Computed values

r2SCAN+rVV10 run on MoNb4SSe9 (space group R3m) (remark: metallic, and in good metals electrons carry most of the heat) finished: Pugh's ratio B/G = 1.70, longitudinal wave velocity = 3.69 km/s, shear sound velocity = 2.12 km/s, average sound velocity = 2.35 km/s, Θ_D = 251 K, minimum lattice contribution to the thermal conductivity = 0.57 W/m·K
r²SCAN run on Hf3NTi (space group C2/m) finished: mass density = 11.26 g/cm³, decomposition energy ΔE_d (compound minus competing phases) = 90 meV/atom, cohesive energy = 6.49 eV/atom, density of states at the Fermi energy = 0.96 per eV per atom
r2SCAN+rVV10 run on rhombohedral Ge4As2Te7 (0001)/trigonal Te (10-10) junction finished: work of separation = 0.254 J/m2, shortest interatomic distance across the interface = 3.49 Å
HSE06 run on CsH4Rh (space group C2/c) finished: calculated minimum direct band gap = 2.33 eV, calculated E_gap with SO coupling = 2.32 eV
r²SCAN run on Al5Ni4V (space group P4/mmm) (remark: metallic, and in good metals electrons carry most of the heat) finished: Pugh's ratio B/G = 1.77, longitudinal wave velocity = 6.91 km/s, shear sound velocity = 3.92 km/s, average sound velocity = 4.36 km/s, Θ_D = 562 K, minimum lattice contribution to the thermal conductivity = 1.5 W/m·K
r²SCAN run on BrClEu2F2 (space group P4mm) finished: ω_max = 359 cm-1, frequency of the uppermost LO branch as q → 0 = 359 cm-1, average phonon wavenumber = 158 cm-1, T_D derived from the average phonon frequency = 304 K, widest gap in the phonon density of states = 18 cm-1, zero-point energy = 29.4 meV/atom
r²SCAN run on Be3TaN3 (space group P63/mmc), (10-13) surface (remark: may be polar) finished: surface formation energy = 2.11 J/m2
r²SCAN run on HfN5Y4 (space group I4) finished: electronic density of states N(E_F) with SO coupling = 0.14 per eV per atom, atomisation energy per atom including spin-orbit effects = 6.60 eV/atom
r2SCAN+rVV10 run on BeNa2Te2 (space group Ibam) finished: hole effective mass along [001] = 1.1 m_0, m_h* (∥ b) = 1.3 m_0, hole effective mass along the a axis = 1.6 m_0
an optimally tuned hybrid (PBE-based, with a spin-orbit correction) run on PdSeO3 (space group C2/m) finished: calculated E_g,dir − E_g,fund (OT hybrid functional) = 0.00 eV
r2SCAN+U run on Cl7K2Np (space group C2/c) finished: magnetic moment per atom = 0.20 Bohr magnetons per atom
r²SCAN run on BaO6OsRb2 (space group R-3) finished: 2p orbital population per O atom (occupied states) = 4.9, normalized first moment of the occupied O 2p projected density of states about the VBM = -1.86 eV
HSE06 run on HgO4W (space group C2/c) finished: heat of formation = -1.51 eV/atom [experiment: formation enthalpy -937 kJ/mol (298 K)]
GGA-PBEsol run on Co4CrPdRh2 (space group P-4m2), lattice parameters set to CrIr4Rh2Pd values (remark: doubtful) finished: average nearest-neighbour interatomic distance = 2.641 Å, average nearest-neighbor distance at the 12-coordinate Co site = 2.681 Å
r²SCAN run on AlC2SeTi4 (space group P-6m2) finished: interband contribution to ε_2 at 3 eV = 12, interband contribution to ε_2 at 5 eV = 12
r2SCAN with HSE06 band edges run on Zr2ON2 (space group P1), C on O's site, site 1a at 0.29 0.3 0.82 (remark: further charges may be stable) finished: number of unpaired electrons (q = +4) = 0.00, number of unpaired electrons (q = +3) = 1, number of unpaired electrons (q = +2) = 0.00, number of unpaired electrons (q = -2) = 0.00
r2SCAN+U run on Sr2NiWO6 (space group C2/m) finished: largest local spin moment inside an integration sphere = 1.71 Bohr magnetons [experiment: Sr2NiWO6 (tetragonal B-site ordered double perovskite, I4/m): ordered moment 1.9 μB (for Ni, 1.5 K, neutron powder diffraction)]
HSE06 run on HfPt7 (space group Fm-3m) finished: calculated band-gap energy = 0.00 eV
SOGGA run on ScSe3 (space group Cmcm), uniaxially strained by -2.4% along [010] finished: mean density of states in a window of roughly ±0.2 eV centred on E_F = 0.215 states/eV per atom
r²SCAN run on Eu2Li3N4Nb (space group C2/c) finished: energy above the convex hull = 55 meV/atom, cohesive energy = 4.50 eV/atom, mass density = 5.71 g/cm³
diffusion Monte Carlo on cohesion (with LDA's fixed nodes, against r2SCAN+rVV10) run on O2Si (space group P3_121) finished: DMC correction to the cohesive energy = -0.04 eV/atom
LDA run on Mg2La2Sb2O (space group I4/mmm) finished: calculated band-gap energy = 0.00 eV
optB88-vdW run on HgGeF6 (space group R-3), Ag substituting for Hg, 1 in 4 finished: M_tot per cell = 0.999 Bohr magnetons, largest atomic spin magnetic moment = 0.602 Bohr magnetons
r²SCAN run on Ba2Au4Sn3Ge (space group P-4m2) finished: main component V_zz of the EFG tensor at Ba = 2.06 ×10²¹ V/m², electric field gradient asymmetry η at the barium nucleus = 0.32, magnitude of the Ba quadrupole coupling constant = 11.7 MHz, highest Ba NQR frequency = 5.97 MHz, main component V_zz of the EFG tensor at Ge = -8.20 ×10²¹ V/m², electric field gradient asymmetry η at the germanium nucleus = 0.00
r2SCAN+U run on O12Pu3Rb2Sc (space group C2/m) finished: magnetic moment per atom = 0.00 Bohr magnetons per atom
HSEsol+SOC run on CuGaIrZn (space group F-43m) finished: calculated band-gap energy = 0.00 eV
rSCAN run on Al3O7P (space group R3m) finished: m_h* (harmonic average over directions) = 2.737 m_0
HSE12 run on In2AlAs2Sb (space group Cm), (010) surface, 4.3 Å film finished: calculated min. direct gap = 2.437 eV
r2SCAN with HSE06 band edges run on AsMg2N3 (space group Cmc2_1), N-on-As antisite finished: trap level E_t − E_v (-/2-) = 3.37 eV, trap depth E_c − E_t (-/2-) = 0.73 eV
r²SCAN run on ZnTe (space group F-43m), P on Te's site next to a vacancy of Te (remark: the host may rearrange around P_Te–v_Te(-1); P_Te–v_Te can rearrange into a lower defect) finished: metastable trap level E_t − E_v (0/-) = 0.52 eV
r2SCAN+rVV10 with HSE06 band edges run on tetragonal TaRu (101) on tetragonal ZrSiO4 (110) (remark: this method failed a lab check: a barrier's change between two metals on one substrate) finished: electron Schottky barrier = 1.47 eV, hole Schottky barrier = 5.02 eV
GGA-PBEsol run on Cu3Se2 (space group R32), at 4 GPa finished: mean density of states in a window of roughly ±0.2 eV centred on E_F = 0.785 states/eV per atom